| formula | unit cell volume [Å³], experimental |
|---|---|
| Co2HfSn (L2_1, Fm-3m, Z = 4) | 240.4 |
| Rb2MnSe2 (Ibam, Z = 4, diffraction) | 662.7 |
| TiO (NaCl type, Fm-3m, Z = 4) | 72.62 |
| Sr6Co5O15 (R32, hexagonal axes, Z = 3) | 968.2 |
| Cr4FeCuS8 (F-43m, Z = 4, diffraction) | 972.4 |
| Bi2Te3 (R-3m, hexagonal axes, 15 atoms per cell, powder XRD) | 510.6 |
| Ag2Cu2O3 (I41/amd, 28 atoms per cell, powder X-ray diffraction) | 370.2 |
| CePdHg (P-62m, Z = 3) | 204.5 |
| TlB5O8 (Pbca, 112 atoms per cell, diffraction) | 1328 |
| KH4F5 (scheelite type, I41/a, Z = 4, single crystal, single-crystal X-ray diffraction) | 539.1 |
| YNbO4 (fergusonite-(Y), scheelite type, I41/a, 24 atoms per cell) | 290 |
| CuZn (β', B2, Pm-3m, Z = 1, phase below 450 °C) | 25.41 |
| Sr2IrO4 (I41/acd, Z = 8, 300 K, laboratory powder XRD) | 779.5 |
| Ba3B2N4 (P212121, Z = 4, diffraction) | 693 |
| C8H7NO5 (P-1, 42 atoms per cell, 298 K, diffraction) | 430.5 |
| KYbH8C4O12 (I41/a, 104 atoms per cell, 293 K, diffraction) | 1148 |
| AuI (P42/ncm, Z = 4, 295 K, synchrotron powder XRD) | 260 |
| MnBi2Te4 (R-3m, hexagonal axes, Z = 3, room-temperature powder XRD) | 665.8 |
| YTc2 (P63/mmc, Z = 4, diffraction) | 221.2 |
| TlHoS2 (alpha-NaFeO2 type, R-3m, hexagonal axes, 12 atoms per cell) | 317.5 |
| SrFeSnP3O12 (R-3, hexagonal axes, 108 atoms per cell, diffraction) | 1397 |
| LiBC (P63/mmc, 6 atoms per cell, Rietveld refinement of powder diffraction) | 46.2 |
| KCa4B3O9 (Ama2, Z = 4, 296 K, diffraction) | 797.3 |
| K3(UO2)F5 (tetragonal, I41/a, 88 atoms per cell) | 1524 |